Q: What does r2SCAN give for Pt2AuGa (P4/mmm)?
A: The total DOS at the Fermi energy calculated with SOC is 0.24 per eV per atom.

Q: What does r²SCAN+rVV10 shifted to the HSE06 gap give for KTlAg2Cl6 (R3)?
A: The ordinary-ray index of refraction at a wavelength of 589 nm is 2.15 and the refractive index n in the crystallographic c direction at λ = 589 nm is 2.14.

Q: What does r²SCAN+D3(BJ) give for orthorhombic Ta3Nb3S4 (No. 38)?
A: The average volume per atom is 17.2 Å³/atom.

Task: estimate the r2SCAN result for tetragonal ScTa2Ga4 (No. 139).
Answer: bulk modulus K 138 GPa

Task: estimate the r²SCAN+D3(BJ) result for a nanosheet of trigonal GeP (No. 164) (2-layer).
Answer: cleaving energy 0.30 J m⁻²

Q: What does PBEsol give for Si substituting for In in CsCl-type RhIn (Pm-3m) (1 in 16)?
A: The substitutional energy is -0.14 eV.

Q: What does HSE06 give for Ag6BrF7 (R3)?
A: The calculated bandgap is 0.27 eV.

Q: What does r²SCAN+rVV10 give for Hg4In5Te (R-3m)?
A: The theoretical density is 9.30 g/cm3, the formation energy ΔEcp relative to the most competing phases is 22 meV per atom, the cohesive energy per atom is 1.96 eV atom⁻¹ and the DOS at EF is 0.37 per eV per atom.

Q: What does GLLB-SC give for trigonal Hg3Cd5S7Se (No. 156)?
A: The electron effective mass is 0.10 m0.

Task: estimate the r²SCAN with HSE06 band edges result for Zn incorporated on the Li sublattice (ZnLi) in triclinic Li2W2O7 (No. 2) (Wyckoff 2i, at 0.14 0.5 0.77 in direct coordinates) (remark: further charges may be stable).
Answer: (0/+) level relative to the valence band maximum 3.67 eV and (0/+) level's depth below the conduction band minimum 1.44 eV

Q: What does r2SCAN give for orthorhombic AgCd2GaS4 (No. 31)?
A: The average volume per atom is 23.4 Å³/atom.
As measured, it has a volume of 23.30 Å³/atom (293 K, diffraction).

Task: estimate the PBEsol result for the (001) surface of Al12Si (Im-3) (3.8 Å film) (remark: doubtful).
Answer: DOS within ~0.2 eV of EF 0.743 states/eV per atom

Task: estimate the r²SCAN+rVV10 result for monoclinic Tl2AgSbCl6 (No. 14).
Answer: magnitude of CQ(Sb) 5.37 MHz and highest NQR transition frequency for Sb 1.57 MHz

Q: What does r2SCAN give for tetragonal Ta4Pt5Sn5 (No. 82)?
A: The mn* parallel to the (001) plane is 1.6 m0 and the me* along c is 0.60 m0.

Q: What does r2SCAN give for rhombohedral Tl2Mg(SeO3)2 (No. 166)?
A: The electron effective mass is 1.30 m0.

Q: What does HSE06 give for Au substituting for Zn (site 1 of 2) in SrAg6Zn6 (C2/m) (1 in 12)?
A: The DOS within ~0.4 eV of EF is 0.296 states/eV per atom.